Calculated properties

* silver nitrite [Imm2], holes: HSE06 + SOC highest power factor normalised by the relaxation time at 300 K with a Seebeck coefficient of magnitude no less than 100 microvolts per K 16 ×10¹⁰ W/(m K² s)
* SrCu2O3 [Cmmm]: r2SCAN meta-GGA lattice constant a 3.927 Å, b lattice parameter 11.47 Å, length of lattice vector c 3.513 Å, ρ 5.514 g/cm³, mean distance to the closest neighbouring atom 2.013 Å [experiment: a = 3.93 Å (290 K, powder X-ray diffraction, on the paper's own axes)]
* Y3FeZn [C2/m]: r2SCAN meta-GGA intraband plasma frequency 2.20 eV, Fermi-surface rms average of v_F 2.50 ×10⁵ m/s, ρ_0 × λ 27.9 ×10⁻¹⁶ Ω m², lowest Drude plasma frequency 1.89 eV, largest intraband plasma frequency 2.61 eV, ρλ along the most favorable axis 21.8 ×10⁻¹⁶ Ω m²
* Ba2Pt3PdZn4 [P-4m2]: OFR2 density of electronic states g(E) within roughly 0.4 eV on either side of the Fermi level 0.339 states/eV per atom
* RaMn2O(PO4)2 [C2]: r2SCAN+U local magnetic moment on Mn 3.29 μB
* copper(II) tetrachlorogallate [P21/c]: r2SCAN+U+rVV10 energy separation between the spin-up and spin-down valence band maxima 0.05 eV, energy separation between the spin-up and spin-down conduction band minima 3.22 eV
* SnGe2F8 [C2/m]: r2SCAN+rVV10 energy above the ground-state hull 88 meV atom⁻¹, cohesion energy 4.13 eV/atom, ρ 4.25 g/cm³, formation enthalpy with spin-orbit coupling -2.426 eV/atom
* Pmc21 AlGaN2(110) [wurtzite (10-10)] on Pnma SnSe(100): r2SCAN+rVV10 with HSE06 band edges valence-band edge of AlGaN2 above that of SnSe -2.01 eV, conduction-band edge of AlGaN2 above that of SnSe 1.39 eV
* La3AlO6 [Cmc21], O monovacancy (V_O), Wyckoff site 8b, x = 0.16, y = 0.01, z = 0.27: DD-RSH-CAM double acceptor level (-1/-2) above E_v 6.52 eV, double acceptor level (-1/-2) below E_c 0.64 eV
* NbV2Ru3 [P4/mmm]: r2SCAN meta-GGA average interband ε₂ between 800 and 2500 nm 51
* Bi2InTaO7 [Imma]: r2SCAN meta-GGA formation enthalpy -1.99 eV/atom
* Cu2CdSiTe2S2 [C2], at 300 K: r2SCAN meta-GGA lattice component of thermal conductivity (κ_l) 3.7 W/m-K, κ_lat without phonon-isotope scattering 3.8 W/m-K, phonon thermal conductivity for a grain size of 100 nm 1.7 W/m-K, lattice thermal diffusivity (D_lat) 2.3 mm²/s, volumetric heat capacity at constant volume 1.65 MJ/(m³ K), anharmonic linewidth/frequency (heat-capacity-weighted, %) 2.7